Calculated properties

crystal; space group; system; measured; functional; remark; result
In3Y4Zn; P4/mmm; -; -; r²SCAN; -; "σ_abs/V for a small spherical nanoparticle in water at λ = 400–700 nm 14 μm²/μm³; σ_abs/V for a small spherical nanoparticle in water at λ = 700–1350 nm 3.9 μm²/μm³"
C7H6FNO; P21/c; -; -; r2SCAN+rVV10; -; "number of electrons in occupied 2p states per N atom 4.2; barycentre of the filled part of the N 2p band referenced to the valence band edge E_v -4.84 eV; number of electrons in occupied 2p states per F atom 5.3; barycentre of the filled part of the F 2p band referenced to the valence band edge E_v -5.41 eV"
Ag3FO4S; P-43m; -1.2% (001) biaxial strain; -; HSE; -; "volumetric mass density 5.693 g/cm³; mean NN distance 1.924 Å; minimum first-shell distance around F 2.493 Å; longest F–X distance (X = first-shell neighbor) 2.894 Å; ε_⊥ (normal to the (001) plane) 2.036 %"
ScPtGa; Pnma; -; -; r²SCAN; -; "ε′(633 nm) 1.1; imaginary dielectric function ε_2(633 nm) 13"
Sr2Ca5; C2/c; -; -; r²SCAN; -; "energy of cohesion 1.99 eV per atom; volumetric mass density 1.89 g/cm³"
RbCuTe; Cmcm; -; -; r²SCAN; -; E_f -0.61 eV per atom
F5KLiTm; P21/c; absolute temperature 300 K; -; r²SCAN; -; "lattice thermal conductivity along the a axis within a single 100 nm grain 2.0 W/(m·K); b-axis lattice thermal conductivity of a single 100 nm grain 1.4 W/(m·K); κ_L ∥ c (within one 100 nm grain) 2.1 W/(m·K)"
DyKS2; R-3m; Dy(K) defect, Δμ at the growth limit of lowest defect ΔH_f; -; r2SCAN+rVV10 with HSE06 band edges; further charges may be stable; defect formation energy ΔH_D,q (q = +2, E_F = E_V) -4.18 eV
ordered ZnTe0.25Se0.75; R3m; v(Zn) defect, Wyck. 3a, frac. coords. 0 0 0; -; r2SCAN+rVV10 with HSE06 band edges; further charges may be stable; "number of unpaired electrons in the -1 charge state 1; number of unpaired electrons in the -2 charge state 0.00"
F3GeK; P21/m; -; -; DFT-LDA; doubtful: it includes the strain energy of another functional's geometry; E_f -2.64 eV per atom
C6H6N2O8U; Pc; -; -; r2SCAN + SOC; -; "valence-band spin splitting Δ_v 3 meV; spin-splitting coefficient α_VB 0.07 eV Å; spin-splitting energy ΔE (CB) 14 meV; conduction-band spin-splitting coefficient α 0.08 eV Å"
D03 Fe3Si; -; -; saturation magnetisation = 1.24 T; r2SCAN + SOC; -; spin-only saturation magnetization μ₀M_s 1.73 T
Cu4Pt5Zn; P4/mmm; -; -; r²SCAN; -; "DOS at E_F with SOC 0.57 per eV per atom; cohesive energy with SOC 4.52 eV per atom"
Au2In8Pd3; Cmmm; -; -; r²SCAN; -; "Pd-4d N(E_F) per eV per Pd atom 0.19; Au-5d N(E_F) per eV per Au atom 0.076; In-5s N(E_F) per eV per In atom 0.093; In-5p N(E_F) per eV per In atom 0.30"
K2C2O4; Pbam; (021) surface; -; r2SCAN+rVV10; -; surface energy 0.36 J/m²
Ag2BGaSe4; I-4; -; -; HSE; -; magnetization M 0.00 Bohr magnetons per atom
Ag4Rh; I4/m; -; -; r²SCAN; -; lowest zone-centre optic mode frequency (negative when imaginary) 106.2 cm⁻¹
Am2O5S2Ti2; I4/mmm; -; -; r²SCAN; -; "opaque-surface solar absorptance α_sol 78 %; daylight transmission at 10 nm thickness 74 %; spectral width of the hyperbolic regime 0.00 eV; interband ε_2 averaged over 800–2500 nm 5.0"
AlNb; P63/mmc; -; -; MS-B86bl; -; "mean density of states in a window of roughly ±0.2 eV centred on E_F 0.628 states/eV per atom; Fermi velocity averaged over the Fermi surface 5.014 10⁵ m/s"
C13H11N3O2; P-1; -; -; r2SCAN+rVV10; -; "mean Bader charge on carbon atoms 0.37 e; mean Bader charge on hydrogen atoms 0.14 e; mean Bader charge on oxygen atoms -1.19 e; mean Bader charge on nitrogen atoms -1.31 e"
CN4Zr5(10-110) surface; R-3m; CN4Zr5-terminated, with CN4Zr5 beneath; -; r²SCAN; -; "vertical relaxation of surface nitrogen (negative towards the centre of the slab) 0.02 Å; vertical relaxation of surface carbon (negative towards the centre of the slab) 0.06 Å"
KMnO8W2; C2/c; -; -; r²SCAN; -; mean atomic volume 16.6 Å³ per atom
NPt2Zr4; Fd-3m; neutral v(Pt) defect, at the Pt-rich extreme; -; r²SCAN; -; formation energy before relaxation 4.01 eV
Ga2GeNa2O6; C2/m; N(O) defect, on the 4i (0.25, 0, 0.31) site; -; r2SCAN with HSE06 band edges; -; "ZPL (e⁻ capture at q = 0) 2.86 eV; reorganization energy for electron capture by the q = 0 defect 1.15 eV; average vibrational quantum for electron capture by a centre of charge 0 64 meV; lower bound on the electron–phonon coupling strength (Huang–Rhys S) for electron capture at defect charge 0 17.9; classical nonradiative multiphonon (NMP) barrier for electron capture in charge state 0 0.65 eV; PL band maximum ħω_max for radiative capture of a CBM electron in charge state 0 1.72 eV"
Cs2CuI6Pu; C2/m; -; -; r2SCAN+rVV10; -; "electron DOS effective mass 12 m_e; N_C (300 K) 1e+21 per cm³; energy distance to the next-lowest conduction band with the same spin orientation 0.00 eV; hole effective mass 13 m_e; density of states effective mass of holes 6.5 m_e; effective density of states in the valence band at 300 K 4.1e+20 per cm³"
YbNi4As2; P42/mnm; (001) surface, 9.2 Å film; bulk YbNi4As2 (P42/mnm): band gap = 0 eV (a metal, no gap); HSE; -; computed VBM–CBM gap 0.00 eV
As3SeY4; I4/mmm; -; -; r²SCAN; -; "ε_2^inter(3 eV) 8.5; ε_2^inter(5 eV) 8.8"
Al2BaMg10; Fmmm; -; -; r²SCAN; -; E_f -0.07 eV per atom
SSe; P1; -; -; r2SCAN+rVV10 shifted to the HSE06 gap; -; "computed blueshift of the absorption onset from the bandgap 0.26 eV; direct absorption edge (α = 10 μm⁻¹) 2.61 eV; direct optical absorption coefficient α at λ = 589 nm 0.00 per μm; maximum theoretical PV efficiency for a 0.5-micrometer-thick absorber (direct absorption only) 11.3 %"
Mg2N4SrW; Pmn21; -; -; r²SCAN; -; "distance to the convex hull 23 meV/atom; energy of cohesion 5.13 eV per atom; volumetric mass density 5.31 g/cm³; heat of formation with spin-orbit effects included -1.083 eV per atom"
Fe2Si4Zr3; C2/m; -; -; HSE; -; computed VBM–CBM gap 0.00 eV
Cd4I3P2; Pbca; -; a = 12.654, b = 12.89, c = 12.725 Å (diffraction, on the paper's own axes); revPBE+D3; -; "a-axis length 12.537 Å; unit cell dimension b 12.804 Å; c-axis length 12.610 Å"